DFT results

[PBEsol] WNb2Mo3 [Cmmm] (remark: without LO-TO splitting): highest optical phonon frequency at Γ = 251 cm-1
[PBEsol] Sc4PSb3 [No. 65] (remark: without LO-TO splitting): highest optical phonon frequency at Γ = 271 cm-1
[PET-OMAD-S (machine-learned potential)] antifluorite Li2O, uniaxial [001] strain of +4.5%, laterally clamped (remark: without LO-TO splitting): highest optical phonon frequency at Γ = 534 cm-1; vs lab value: unstrained Li2O (antifluorite, Fm-3m): highest zone-centre phonon 520 cm⁻¹ (powder, Raman spectroscopy)
[r2SCAN] Al2ZnO4 spinel, -1.5% uniaxial strain parallel to [110] (remark: without LO-TO splitting): highest optical phonon frequency at Γ = 787 cm-1; vs lab value: unstrained Al2ZnO4 (Fd-3m): highest zone-centre phonon 758 cm⁻¹ (single crystal, Raman)
[PBEsol] B2 CoFe [Pm-3m], +1.2% biaxial strain in the (110) plane (remark: without LO-TO splitting): highest optical phonon frequency at Γ = 254 cm-1
[r2SCAN] chalcopyrite ZnGeP2 [No. 122], biaxial ε_∥ = -1.5%, (001) plane (remark: without LO-TO splitting): highest optical phonon frequency at Γ = 401 cm-1; vs lab value: unstrained ZnGeP2 (I-42d): highest zone-centre phonon 399 cm⁻¹ (optical phonon spectroscopy)
[r2SCAN+rVV10] GaSiAsTe [No. 156] (remark: without LO-TO splitting): highest optical phonon frequency at Γ = 437 cm-1
[r2SCAN] Ta2BaS6 [No. 162] (remark: without LO-TO splitting): highest optical phonon frequency at Γ = 397 cm-1